Calculated properties

Nb6FeSn in Pm-3 by r²SCAN => tin electric field gradient (Vzz) 0.13 ×10²¹ V/m², EFG asymmetry (Sn) 0.05
D022 VPd3 in I4/mmm, (001) surface by r²SCAN => E_surf 1.97 J/m2
CsI₆Li₂Sc in R3̄, No. 148 by r²SCAN+rVV10 => E(VB) − E(VB−1) 0.00 eV
O₂RbSc in P6₃/mmc, No. 194 by r²SCAN+D3(BJ)-ATM => average volume per atom 16.3 Å³ per atom; vs experiment: volume 14.63 Å³/atom (diffraction)
Au₄Ba₃Cu₂ in C2/m, No. 12 by r²SCAN (remark: metallic, and in good metals electrons carry most of the heat) => Pugh's ductility index (B/G) 2.44, longitudinal elastic wave velocity (vl) 2.94 km s⁻¹, transverse acoustic velocity 1.51 km s⁻¹, mean acoustic wave velocity 1.69 km s⁻¹, ΘD 168 K, minimum lattice thermal conductivity 0.37 W/m-K
NaH3Co2Mo2O10 in C2/m, N substituting for O (next to 1 Mo), 1 in 20 by PBEsol (remark: doubtful) => calculated largest gap near EF 0.477 eV
BaCaCuF₇ in P2₁/c, No. 14 by r²SCAN => bulk elastic modulus 59 GPa
antifluorite K₂Te, strontium on the potassium site by HSE06 => (+/0) thermodynamic transition level above the valence band edge 2.85 eV, (+/0) thermodynamic transition level below the conduction band edge 0.14 eV
NiTe6O13 in R-3 by r²SCAN+U => average volume per atom 14.2 Å³ per atom; vs experiment: volume 14.03 Å³/atom (298 K, diffraction)
Sb₄Se₃ in R3̄m, No. 166 by HSE06+SOC => intrinsic a-axis conductivity normalised by the relaxation time τ at 300 K 2.3 ×10¹⁸ per Ω m s, intrinsic a-axis conductivity normalised by the relaxation time τ at 600 K 8.3 ×10¹⁸ per Ω m s, intrinsic a-axis conductivity normalised by the relaxation time τ at 900 K 16 ×10¹⁸ per Ω m s, intrinsic σ/τ along c at 300 K 1.3 ×10¹⁸ per Ω m s, intrinsic σ/τ along c at 600 K 5.0 ×10¹⁸ per Ω m s, intrinsic σ/τ along c at 900 K 10 ×10¹⁸ per Ω m s
2H-CuO₂Sc in P6₃/mmc, No. 194, cobalt on the scandium site by r²SCAN with HSE06 band edges => emission FWHM at 300 K for hole capture in charge state -2 0.41 eV
Au₂CaGeS₂Se₂ in C2, No. 5 by r²SCAN+rVV10 (remark: elastically unstable) => 44 component of the elastic stiffness tensor in Voigt notation -1.2 GPa, 55 component of the elastic stiffness tensor in Voigt notation 13.9 GPa, 66 component of the elastic stiffness tensor in Voigt notation -1.0 GPa, 15 component of the elastic stiffness tensor in Voigt notation -12.4 GPa, 25 component of the elastic stiffness tensor in Voigt notation 1.4 GPa, 35 component of the elastic stiffness tensor in Voigt notation -9.4 GPa